DFT results

compound & space group & case & measured & functional & remark & result \\
\hline
LiSi2N3 & Cmc21 & Mg on Li's site, in the growth that favours it most & - & r2SCAN with HSE06 band edges & - & E$_{f}$(q = +1, E$_{F}$ = E$_{VBM}$) -2.94 eV; E$_{f}$(q = -1, E$_{F}$ = E$_{VBM}$) 8.01 eV \\
trigonal Mg$_{2}$ZnP$_{2}$ & P3m1, trigonal & substitutional Li on the Mg site, Wyckoff position 1a at (0, 0, 0), chemical potentials most favourable to the defect & - & r2SCAN with HSE06 band edges & - & E$_{f}$(q = 0, E$_{F}$ = E$_{VBM}$) 1.03 eV; E$_{f}$(q = -1, E$_{F}$ = E$_{VBM}$) 1.03 eV \\
orthorhombic Ag$_{2}$CdGeTe$_{2}$Se$_{2}$ & Fmm2, orthorhombic & - & - & r2SCAN + SOC & The undoped crystal's own electrons and holes change the coefficient by 10 μV/K or more up to 10¹⁹ per cm³ at 300 K, up to 10²⁰ at 600 K and up to 10²⁰ at 900 K, and the second set's often at heavier doping and lower temperature too. Those values, of which some even have their sign reversed, hang on the gap, and on giving electrons and holes the same relaxation time. r2SCAN usually makes a gap too narrow. HSE06 gives these bands a gap of 0.41 eV & undoped electrical conductivity over relaxation time along the c axis at 300 K 0.30 ×10¹⁸ per Ω m s; undoped electrical conductivity over relaxation time along the c axis at 600 K 1.1 ×10¹⁸ per Ω m s; undoped electrical conductivity over relaxation time along the c axis at 900 K 2.4 ×10¹⁸ per Ω m s \\
monoclinic CuAu$_{8}$Ge$_{2}$ & C2/m, monoclinic & - & - & r²SCAN & - & interband ε$_{2}$ at 0.5 eV 92; interband ε$_{2}$ at 0.75 eV 74; interband ε$_{2}$ at 1 eV 52; interband ε$_{2}$ at 1.25 eV 38; interband ε$_{2}$ at 1.5 eV 29; interband ε$_{2}$ at 2 eV 19 \\
tetragonal Nb$_{6}$VPd & I4/mmm, tetragonal & - & - & r²SCAN & - & worst-axis ρ$_{0λ}$ 18.7 ×10⁻¹⁶ Ω m² \\
Cs2Mo3O10 & C2/c & - & formation enthalpy = -3075 kJ/mol, or -2.125 eV/atom (monoclinic, powder, 298.15 K, solution calorimetry) & r²SCAN & - & formation enthalpy -2.22 eV per atom \\
monoclinic Ba$_{2}$Pt$_{2}$In & C2/c, monoclinic & - & - & r²SCAN & - & interband ε$_{2}$ at 3 eV 7.8; interband ε$_{2}$ at 5 eV 5.7 \\
PdSnS & P213 & - & - & r²SCAN & - & energy offset between the first and second valence bands 0.20 eV \\
monoclinic WMo$_{2}$Al$_{8}$ & C2/m, monoclinic & - & - & r²SCAN & - & ⟨q$_{Bader}$⟩(W) -3.52 e; ⟨q$_{Bader}$⟩(Mo) -2.63 e; ⟨q$_{Bader}$⟩(Al) 1.10 e \\
tetragonal HfTe & P4/nmm, tetragonal & - & - & r2SCAN+rVV10 & - & total magnetic moment per atom 0.00 μB per atom \\
monoclinic Bi$_{4}$V$_{2}$O$_{11}$ & Cm, monoclinic & substitutional F on the O site, 4b (0.32 0.25 0.71), allowed μ$_{i}$ giving the lowest defect E$_{form}$ & - & r2SCAN with HSE06 band edges & further charges may be stable; The perfect crystal gains by a distortion that a defect or a carrier set off in another calculation, so it is probably unstable at 0 K, and these numbers are for the undistorted form & E$_{f}$(q = +1, E$_{F}$ = E$_{VBM}$) -1.94 eV; E$_{f}$(q = 0, E$_{F}$ = E$_{VBM}$) 0.77 eV \\
tetragonal BaSrMg$_{2}$ & P4/mmm, tetragonal & - & - & r²SCAN & - & mean Bader basin volume V$_{Bader}$ of Ba 35.8 Å3; mean Bader basin volume V$_{Bader}$ of Sr 26.7 Å3; mean Bader basin volume V$_{Bader}$ of Mg 47.5 Å3 \\
cubic RhSn & Pm$\bar{3}$m, cubic & - & - & PBEsol+DMFT & - & theoretical energy gap 0.00 eV \\
orthorhombic Cu$_{5}$Ga & Cmmm, orthorhombic & - & - & SevenNet-0 (machine-learned potential) & - & lowest ω$_{opt}$(Γ) (< 0 if imaginary) 103.8 1/cm \\
orthorhombic Pt$_{3}$In$_{2}$Sn & Cmcm, orthorhombic & - & - & r²SCAN & - & reflection dip wavelength λ$_{dip}$ 460 nm; reflectance R(λ$_{dip}$) 44 % \\
triclinic C$_{32}$H$_{32}$N$_{2}$O$_{4}$S$_{4}$ & P$\bar{1}$, triclinic & - & - & r2SCAN+rVV10 & - & minimum C–H interatomic distance 1.08 Å; minimum C–O interatomic distance 1.21 Å; nearest-neighbour C–C distance 1.37 Å; minimum C–N interatomic distance 1.40 Å; minimum C–S interatomic distance 1.70 Å \\
monoclinic Hf$_{4}$C$_{3}$ & C2/m, monoclinic & element: O & - & the filling of voids (a learned potential's choice of filling) & - & number of O atoms inserted per formula unit 1 \\
monoclinic CaTiOsO$_{6}$ & C2, monoclinic & - & - & r²SCAN & - & electron effective mass at 11° from c* 11 m0; electron effective mass along b 11 m0; electron mass 11° off the a-axis 25 m0 \\
monoclinic Sc$_{4}$Mg$_{3}$Ag$_{2}$ & C2/m, monoclinic & - & - & r²SCAN & - & ⟨q$_{Bader}$⟩(Mg) 0.76 e; ⟨q$_{Bader}$⟩(Ag) -2.17 e \\
Pd2AlSn & P21/c & 2 + 2 superlattice & - & r²SCAN & - & density of states within about 0.4 eV of the Fermi energy 0.270 states/eV per atom \\
Hf2GeSi & Amm2 & - & - & r²SCAN & - & interband ε$_{2}$ at 3 eV 15; interband ε$_{2}$ at 5 eV 12 \\
orthorhombic HoAl & Pbcm, orthorhombic & - & - & r²SCAN & - & holmium 5d occupation number per atom 2.1; E$_{F}$-referenced center of mass of the occupied Ho 5d partial DOS -1.70 eV; aluminum 3p occupation number per atom 2.3; E$_{F}$-referenced center of mass of the occupied Al 3p partial DOS -2.38 eV \\
P213 CoSi(100) on Pm-3m ScAl3(100) & - & - & - & r2SCAN+rVV10 & - & work of separation (WoS) 2.94 J/m2; shortest interatomic distance across the interface 2.30 Å; CPD 0.20 eV \\
PbZr0.25Hf0.75O3/LaSc0.25Y0.75O3 on LaSc0.25Y0.75O3(001) & - & - & - & a dielectric-dependent hybrid + SOC & - & valence band offset of PbZr$_{0.25}$Hf$_{0.75}$O$_{3}$ with respect to LaSc$_{0.25}$Y$_{0.75}$O$_{3}$ 0.706 eV; theoretical bandgap of PbZr$_{0.25}$Hf$_{0.75}$O$_{3}$ 2.957 eV; theoretical bandgap of LaSc$_{0.25}$Y$_{0.75}$O$_{3}$ 6.610 eV \\
hexagonal B2Co3Er & P6/mmm & - & - & r²SCAN & - & net magnetisation without the 4f contribution 0.27 μB per formula unit; μ₀M (excl. 4f moments) 0.049 T; percentage spin polarisation at E$_{F}$ without 4f moments -5 \\
orthorhombic Sc$_{7}$Pd$_{39}$BeSn$_{8}$Si & Imm2, orthorhombic & - & - & r²SCAN & - & atomic volume 16.9 Å3/atom \\
K3BAs2 & C2/c & interstitial H & - & r2SCAN+rVV10 with HSE06 band edges & - & emission linewidth at 300 K for electron capture by the 0 charge state 0.42 eV \\
cubic In$_{2}$O$_{3}$ (100) covered by 4H SiC (11$\bar{2}$0) & - & - & - & r2SCAN+rVV10 with HSE06 band edges & - & valence band offset of SiC with respect to In$_{2}$O$_{3}$ 2.09 eV; conduction band offset of SiC with respect to In$_{2}$O$_{3}$ 2.63 eV \\
monoclinic Ag$_{2}$Be$_{2}$F$_{7}$ & C2/m, monoclinic & - & - & r²SCAN & - & spacing between the uppermost valence band and the next one of like spin 0.28 eV \\
tetragonal HfZr$_{4}$C$_{5}$ & I4/mmm, tetragonal & - & - & r²SCAN & - & interband ε$_{2}$ at 0.5 eV 30; interband ε$_{2}$ at 0.75 eV 32; interband ε$_{2}$ at 1 eV 25; interband ε$_{2}$ at 1.25 eV 20; interband ε$_{2}$ at 1.5 eV 18; interband ε$_{2}$ at 2 eV 15 \\
monoclinic BiMnO$_{4}$ & P2/c, monoclinic & - & - & r2SCAN+U & - & bismuth 6s occupation number per atom 1.4; centre of gravity of the occupied Bi 6s states with respect to the top of the valence band -8.66 eV; bismuth 6p occupation number per atom 1.1; centre of gravity of the occupied Bi 6p states with respect to the top of the valence band -4.29 eV; manganese 3d occupation number per atom 4.8; centre of gravity of the occupied Mn 3d states with respect to the top of the valence band -4.06 eV \\
tetragonal FeNiPt$_{6}$ & I4/mmm, tetragonal & - & - & r²SCAN & - & atomic volume 14.4 Å3/atom \\